Pd₃NdS₄ in No. 223
functional: hybrid DFT (HSE06)
remark: 4f levels left out
calculated E_gap: 0.00 eV

HgRuSr₂O₆ in No. 12
functional: hybrid DFT (HSE06)
remark: doubtful
calculated E_gap: 0.57 eV

defect chalcopyrite zinc aluminum telluride
functional: hybrid DFT (HSE06)
calculated E_gap: 2.45 eV

Si2Ge2N4SO in Cm, 2 + 2 superlattice
functional: evGW0@r2SCAN
calculated E_gap: 5.78 eV

Al₄GaInN₆ in No. 156
functional: WC
calculated E_gap: 1.28 eV

Ga₇As₆Sb in No. 160
functional: hybrid DFT (HSE06)
calculated E_gap: 0.47 eV

K₂ClF₆H in No. 2
functional: hybrid DFT (HSE06)
calculated E_gap: 5.76 eV

AgY₂P₂O in No. 12
functional: DFT (r2SCAN)
calculated E_gap: 0.11 eV

Pt₂ScMgSr in No. 119
functional: DFT (LDA)
calculated E_gap: 0.00 eV

Mg₀.₂₅Zn₀.₇₅O in No. 186, statistically disordered mixed crystal
functional: hybrid DFT (HSE06)
calculated E_gap: 3.10 eV
observed: Zn0.75Mg0.25O (alloy, wurtzite, P63mc): band gap = 3.8 eV (film, 300 K, optical absorption)

CaCd2O3 in P-3m1
functional: DFT (r2SCAN)
calculated E_gap: 1.49 eV

CrGeS₃ in No. 148
functional: hybrid DFT (HSE06)
calculated E_gap: 2.49 eV

FeNbB in No. 189
functional: DFT (r2SCAN)
calculated E_gap: 0.00 eV

AlAgSeS in No. 9
functional: hybrid DFT (HSE06)
calculated E_gap: 2.69 eV

yttrium digermanate (Y₂Ge₂O₇) in No. 12, +2% biaxial strain in the (001) plane, other dimensions held
functional: evGW0@r2SCAN
calculated E_gap: 6.57 eV

Ni₅Ca₆O₁₅ in No. 4
functional: hybrid DFT (HSE06)
calculated E_gap: 2.48 eV